Simulation summary

At the r²SCAN with spin-orbit coupling, by independent particles and with the shift to HSE06's gap, where absorption reaches 1 per μm level, trigonal Ga8 In4 Li6 S5 Se12 Zn2 (P3m1) (gap: HSE06, wavelength: 589, thickness: 500) shows a photon energy at which the absorption coefficient reaches 1 μm⁻¹ with spin-orbit coupling of 1.57 eV. According to r²SCAN+rVV10, the triclinic O5 S1 Te1(010) surface (P-1) (a half layer of O termination above a half layer of O, a half layer of O and O) has an E_surf of 0.49 J m⁻². At the r²SCAN+rVV10 level, R-3 CrCl3(0001) covered by P-3m1 NiTe2(0001) shows a shortest interatomic distance across the interface of 3.57 angstrom and an interface dipole Δ of -0.39 eV. According to r²SCAN, V2Co5GaB2 (P4/mbm) has a volume of 10.1 Å3/atom. At the HSE06 level, monoclinic Br6 In2 U1 (P2_1/c) shows a largest unsigned sphere-projected magnetic moment among uranium sites of 1.94 μ_B. According to PBEsol, tetragonal thallium lead iodide (TlPbI3) (I4/mcm) has a formation energy per atom of -0.71 eV per atom. At the r²SCAN level, pyrochlore praseodymium ruthenate shows an avg. Bader vol. (Pr) of 16.3 Å^3, an avg. Bader vol. (Ru) of 11.3 Å^3 and an avg. Bader vol. (O) of 12.4 Å^3. According to r²SCAN, orthorhombic Hf1 Ru3 Sc2 Si3 (Amm2) has a net spin moment of 0.01 μB per atom. At the r²SCAN, with a core hole level, wolframite-type scandium niobate (P2/c) shows an average O 1s binding energy (core-hole method) of 527.62 eV and a site-to-site spread in O 1s binding energy (max − min) of 0.14 eV. According to r²SCAN, orthorhombic Ge4 La1 Pt2 Y1 (Immm) has an average interband dielectric loss factor ε″ over the 800–2500 nm band of 22. At the PBE0 level, tetragonal As2 Cs1 Mg2 Na1 (P4mm) (remark: without LO-TO splitting) shows a highest phonon wavenumber at q = 0 (without LO–TO splitting) of 304 1/cm. At the r²SCAN+rVV10 level, tetragonal Li2 Rb1 Se4 V1 (I-42m) shows a formation energy per atom of -1.11 eV per atom. At the r²SCAN level, Ba2Sr2Ga3 (C2/m) shows a volume of 36.2 Å3/atom. According to r²SCAN, the cubic N4 O4 Zr5(100) surface (F-43m) has an E_surf of 0.96 J m⁻². According to HSE06, CuHgH2F6 (P21/c) has a largest unsigned sphere-projected magnetic moment among copper sites of 0.82 μ_B. At the HSE03 level, the tetragonal F1 Mn1 Ra1 Sb1(101) surface (P4/nmm) (8.2 Å film) (remark: not the ground state; doubtful) shows a vacuum work function of 1.75 eV. At the r²SCAN level, amorphous Al2Hf2O7 on SiGe (remark: a learned potential made the glass; this method failed its lab check) shows an insulator density of 6.537 g cm⁻³ and an optical dielectric constant of the insulator of 3.517. According to r²SCAN, Ba2MgRuO6 (Fm-3m) has a log-log slope of magnetic moment versus volume of 0.07 and a K of 134 GPa. At the r²SCAN level, tetragonal Ir3 Pd1 Si4 Sr2 (P-4m2) shows an ε2 at 0.5 eV excluding the intraband (Drude) term of 78, an ε2 at 0.75 eV excluding the intraband (Drude) term of 57, an ε2 at 1 eV excluding the intraband (Drude) term of 44, an ε2 at 1.25 eV excluding the intraband (Drude) term of 37, an ε2 at 1.5 eV excluding the intraband (Drude) term of 24 and an ε2 at 2 eV excluding the intraband (Drude) term of 9.9. At the r²SCAN level, LiMgPtO4 (Imma) shows an average spin moment per Pt atom including induced moments of 0.97 μ_B. At the r²SCAN level, tetragonal Ag2 Al1 Au1 (I4/mmm) shows a 4d-projected electron count per Ag site in the occupied bands of 9.8, a DOS-weighted average of E − EF over occupied Ag 4d states of -5.15 eV, a 5d-projected electron count per Au site in the occupied bands of 9.7, a DOS-weighted average of E − EF over occupied Au 5d states of -5.12 eV, a 3p-projected electron count per Al site in the occupied bands of 2.5 and a DOS-weighted average of E − EF over occupied Al 3p states of -3.94 eV. According to HSE06, pentlandite-type Co8RuS8 has a calculated direct band gap of 0.30 eV. According to rVV10, tetragonal carbon disulfide (CS2) (P4_2/mnm) (at 6 GPa) (remark: doubtful) has a hole effective mass (harmonic mean over directions) of 0.578 m_e. According to r²SCAN, hexagonal In1 Nb1 S2 (P-6m2) has a perceptual lightness L* of 71, a CIELAB a* of -4, a CIELAB b* (+ yellow, − blue) of -10 and a CIELAB chroma of 10. At the r²SCAN+rVV10 level, a-Hf18.8Sc8.7Zr7.3O65.2 (remark: a learned potential made the glass) shows a density d of 7.43 g cm⁻³. According to r²SCAN, Pu3Ga (Pm-3m) has a Pu atomic magnetic moment μ(Pu) of 5.39 μ_B and a Ga atomic magnetic moment μ(Ga) of -0.24 μ_B. At the r²SCAN level, orthorhombic Al1 Ta1 V1 (Amm2) shows a shortest V–V distance of 2.39 angstrom, a shortest Al–Al distance of 2.47 angstrom, a nearest-neighbour V–Al distance of 2.47 angstrom, a nearest-neighbour Ta–Al distance of 2.92 angstrom and a nearest-neighbour Ta–V distance of 2.93 angstrom. According to rVV10, an atomically thin sheet of O3-cobalt dioxide (2 layers) has a cleavage energy of 0.46 J m⁻². According to OFR2, tetragonal Ag2 Pd2 Sb1 Sn1 (P4mm) has a formation energy per atom of -0.20 eV per atom. According to r²SCAN+D3(BJ), triclinic C4H8N10O8 (P-1) (at 1 GPa) has a volume of 9.0 Å3/atom. When C4H8N10O8 (P-1) at ambient pressure is measured, the volume is 9.79 Å³/atom (296 K, diffraction). According to r²SCAN shifted to the HSE06 gap, Ra2AgIO6 (Fm-3m) has a direct contribution to the absorption coefficient at 589 nm of 0.47 per μm and a photovoltaic efficiency limit of a 0.5 μm film from direct optical transitions of 13.7 %. According to r²SCAN+U+rVV10, CsRbMn2Br6 (C2/c) has a nearest-neighbour Mn–Br distance of 2.46 angstrom, a nearest-neighbour Rb–Br distance of 3.27 angstrom and a nearest-neighbour Cs–Br distance of 3.63 angstrom.